DFT results

When FeNi6Sb [P4/mmm] is calculated with PET-OMat-S (machine-learned potential), the volume is 12.0 Å³/atom.
We ran r²SCAN on Ni₂AlSi₃ [P4̄m2, #115] and found that its volume is 13.2 Å³/atom.
When KTlS₂ [P6̄m2, #187] is calculated with HSE, the volume is 31.0 Å³/atom.
We ran r²SCAN on PuPb₃ [Pm3̄m, #221] and found that its volume is 28.8 Å³/atom. In the lab, it shows a volume of 27.79 Å³/atom (diffraction).
We ran r²SCAN on AlB2-type ScB2 [P6/mmm] (-1.5% uniaxial strain along [0001]) and found that its volume is 9.9 Å³/atom. In the lab, unstrained ScB2 (P6/mmm) shows a volume of 10.08 Å³/atom (diffraction).
When Cd5S4Se [I4/m] (-2% uniaxial strain along [001]) is calculated with vdW-DF-C09, the volume is 20.3 Å³/atom.
We ran r²SCAN+rVV10 on MgAl₂Te₃Se [P1, #1] and found that its volume is 30.4 Å³/atom.
We ran r²SCAN on SrCuZn₂F₈ [Cmmm, #65] and found that its volume is 13.4 Å³/atom.